Computed values

formula  space group  system  lab value  theory  Sommerfeld coefficient γ [mJ/(mol K²)]
(100)-oriented tetragonal CaCo₂As₂ surface  P4/nmm  8.1 Å film  -  PBEsol+DMFT  14.595
Ti2PSe2  C2/m  -  -  PBEsol+DMFT  5.745
Co4Cu  I4/m  on the lattice of Ir4Cu  -  PBEsol+DMFT  263.25
Ruddlesden–Popper Sr₃V₂O₇  I4/mmm  +3.6% uniaxial strain along [100], other dimensions held  -  PBEsol+DMFT  24.31
ReFe2Ni  P4/mmm  at 2.5 GPa  -  PBEsol+DMFT  38.788
Sc4TiN4  I4/m  -  -  PBEsol+DMFT  8.055
NiAgCu2  R-3m  (11-20) surface, 5.2 Å film  -  PBEsol+DMFT  14.136
BaAgNiAl5  C2/m  -  -  PBEsol+DMFT  6.216
orthorhombic FeB₄  Pnnm  -  Sommerfeld coefficient = 10.2 mJ/(mol K²) (from the specific heat)  PBEsol+DMFT  5.020
hexagonal ScMn₃Rh₃P₄  P-6m2  -  -  PBEsol+DMFT  39.13
tetragonal Fe₅Si₇  I4mm  -1% biaxial strain in the (001) plane  -  PBEsol+DMFT  47.51
tetragonal Sc₂Ti₂Sn₂O  I4/mmm  -  -  PBEsol+DMFT  18.074
NiAl4  I4/m  -2.4% biaxial strain in the (001) plane  -  PBEsol+DMFT  5.235
tetragonal Nb₂Ge₃  I4/mmm  -  -  PBEsol+DMFT  6.085
Fe4CoZn5  P4/mmm  on the lattice of Fe4CoAl5  -  PBEsol+DMFT  216.5
(001)-oriented monoclinic CoSe₂ surface  C2/m  8.0 Å film  -  PBEsol+DMFT  3.558
tetragonal TaRh₂Al  P4/mmm  -  -  PBEsol+DMFT  4.700
cubic ScFe  Pm-3m  -  -  PBEsol+DMFT  22.20
cubic PdGe  P2₁3  -  -  PBEsol+DMFT  0.964
orthorhombic NiAuIn  Imma  +1% uniaxial strain along [010]  -  PBEsol+DMFT  3.528
monoclinic Y₃CoTe  P2₁/m  +4.5% shear strain between [010] and [100]  -  PBEsol+DMFT  7.150
NbB  P21/m  -  NbB (Cmcm): Sommerfeld coefficient = 1.55 mJ/(mol K²)  PBEsol+DMFT  1.276
tetragonal RhNi₄  I4/mmm  -  -  PBEsol+DMFT  56.60
BaVNiP2  I-4m2  -  -  PBEsol+DMFT  28.615